Computed values

* TiV4Mn5 in P4/mmm: r2SCAN formation energy -0.21 eV/atom
* marcasite-type RuSb2 in Pnnm: SCAN formation energy -0.30 eV/atom; vs expt.: formation enthalpy = -50.39 kJ/mol (powder, high-temperature direct synthesis calorimetry)
* tetragonal ordered ZnS₀.₂₅Se₀.₅Te₀.₂₅ in P4̄m2: r2SCAN formation energy -0.78 eV/atom
* triclinic silver orthogermanate in P1̄: r2SCAN formation energy -0.70 eV/atom
* orthorhombic W₃Cr₁₃ in Amm2: r2SCAN formation energy 0.11 eV/atom
* tetragonal LiCuAl₂Te₄ in I4̄: r2SCAN+rVV10 formation energy -0.60 eV/atom
* monoclinic KBiSSe in Cm: r2SCAN-L (remark: doubtful: it includes the strain energy of another functional's geometry) formation energy -0.91 eV/atom
* Na4Co7(PO4)6 in Cm: r2SCAN+U formation energy -2.17 eV/atom